According to HSE06+D3, AlC₃Ta₄ MAX phase has a polycrystalline shear modulus G of 180 GPa, an isotropic Young's modulus of 443 GPa, an aggregate Poisson's ratio of 0.230, an elastic stiffness c11 of 508 GPa, an elastic stiffness c12 of 176 GPa and an elastic stiffness c13 of 167 GPa. In experiments on it, the shear modulus is 132 GPa, the Young's modulus is 324 GPa (β, 413 MAX phase) and the Poisson's ratio is 0.23 (β).